LiCaN (space group P4_2/mmc, No. 131) / PBEsol+D3(BJ) / harmonic mean of the directional hole effective masses: 0.563 mₑ
Ga8Sn3Te17 (space group P4, No. 75) / r²SCAN+rVV10 / calculated Kane energy at the minimum direct band gap: 0.97 eV
Ba2Mg4CoPt (space group Amm2, No. 38), superlattice with a 1 + 1 repeat / MACE-MPA-0 (machine-learned potential) / bulk modulus: 35 GPa
InGaP2 (space group P3m1) / HSE / calculated minimum direct band gap: 1.420 eV; vs experiment: InGaP2 (alloy, F-43m): band gap = 1.9 eV (295 K)